Simulation summary

According to r2SCAN+U and HSE06, tavorite LiVPO4F has an ε(0) of 8.

At the RPA level, wolframite-type NbInO4 (geometry optimized with r2SCAN) shows an incompressibility of 194 GPa. Measurements on it find a bulk modulus of 179 GPa (powder, synchrotron X-ray diffraction under pressure).

At the DFT-LDA level, monoclinic Sc2La8Sb2SeS3 (C2/m) (using the La8Al2Sb2SeS3 cell parameters) shows a DOS within ~0.4 eV of E_F of 1.124 states/eV per atom.

According to a learned potential, harmonic, on a structure that the potential relaxed and DFT didn't, monoclinic NaK2AsSeS3 (Cm) has a MLIP-predicted lowest ω_opt(Γ) (< 0 if imaginary) of 71 1/cm, a MLIP highest zone-center phonon frequency without the non-analytical correction of 419 1/cm, a lowest phonon frequency at cell-doubling wavevectors from a machine-learning potential (negative if imaginary) of -13 1/cm and a highest phonon frequency from a machine-learned interatomic potential of 438 1/cm.

At the r2SCAN with HSE06 band edges level, interstitial H in Na2LuMoO4(PO4) (Ibca) (remark: further charges may be stable) shows a ZPL position for hole capture by a center of charge -1 of 4.44 eV, a Franck-Condon shift d_FC for capture of a hole by a center of charge -1 of 2.81 eV, a peak photon energy emitted if hole capture by the -1 charge state is radiative of 1.64 eV and an emission bandwidth at 300 K for hole capture by a center of charge -1 of 0.95 eV.

According to DD-RSH-CAM, a cerium substitutional (CeC) in cubic diamond (C) has an ε(+2/+1) − E_v of 0.87 eV, an E_c − ε(+2/+1) of 4.71 eV, an ε(+1/0) − E_v of 1.53 eV, an E_c − ε(+1/0) of 4.05 eV, an ε(0/-1) − E_v of 4.93 eV and an E_c − ε(0/-1) of 0.64 eV.

At the r²SCAN level, orthorhombic Ti5Te(010) surface (Cmmm) (top layer TiTe, then 2 Ti) shows a workfunction of 2.9 eV.

According to r²SCAN, BaFeRhAs2 (I-4m2) has a ρ × λ (worst axis) of 31.5 ×10⁻¹⁶ Ω m².

According to r²SCAN, monoclinic AlAg3F6 (P21/c) has a first-order pressure coefficient of the electronic gap of -21.9 meV/GPa, a theoretical dE_g/d ln V of 1.35 eV, a theoretical direct-gap volume deformation potential a_V of 0.45 eV and a bulk modulus of 61.5 GPa.

At the r2SCANh level, trigonal Au3RbSe2 (P-3m1) shows a theoretical direct gap E_g^dir of 2.75 eV, a theoretical band-gap energy (incl. SOC) of 2.11 eV, a ρ of 7.74 g/cm3 and an energy above the lowest-energy combination of other phases of -39 meV per atom.

At the r²SCAN level, Y2In5Ga (Pbam) shows a lightness in the CIE L*a*b* color space of 88, a redness (a*) of -1, a CIE b* of 2 and a CIELAB chroma of 3.

At the PET-OMat-S (machine-learned potential) level, Sc3RhGaAl2SnGe (Ima2) shows a formation energy from the elements of -0.8 eV per atom.

At the HSE level, the (101) surface of Cs2TeCl4I2 (I4/mmm) (18.8 Å film) shows a theoretical E_gap of 2.6 eV.

According to LAK, a nickel-on-copper substitution (NiCu) in tetragonal Ga5Cu (I4/mcm) (1 out of 4) has a DOS within ~0.4 eV of E_F of 0.252 states/eV per atom.

At the SevenNet-l3i5 (machine-learned potential) level, rhombohedral Ga4PdRu3 (R-3m) shows a lowest ω_opt(Γ) (< 0 if imaginary) of 81.93 1/cm.

According to r²SCAN, hexagonal ordered Ta0.5Nb0.5N (P-6m2) has an average volume per atom of 11 A^3/atom.